Reported measurements

When ZrNiSn (F-43m, Z = 4) is measured, the unit cell volume is 226.9 Å³.
Researchers measured Fe2(SO4)3 (R-3, hexagonal axes, 102 atoms per cell) and found that its unit cell volume is 1302 Å³.
Researchers measured BaH2O2 (Pnma, Z = 20, 150 K, diffraction) and found that its unit cell volume is 1272 Å³.
When DyCo2Si2 (I4/mmm, Z = 2, diffraction) is measured, the unit cell volume is 147.1 Å³.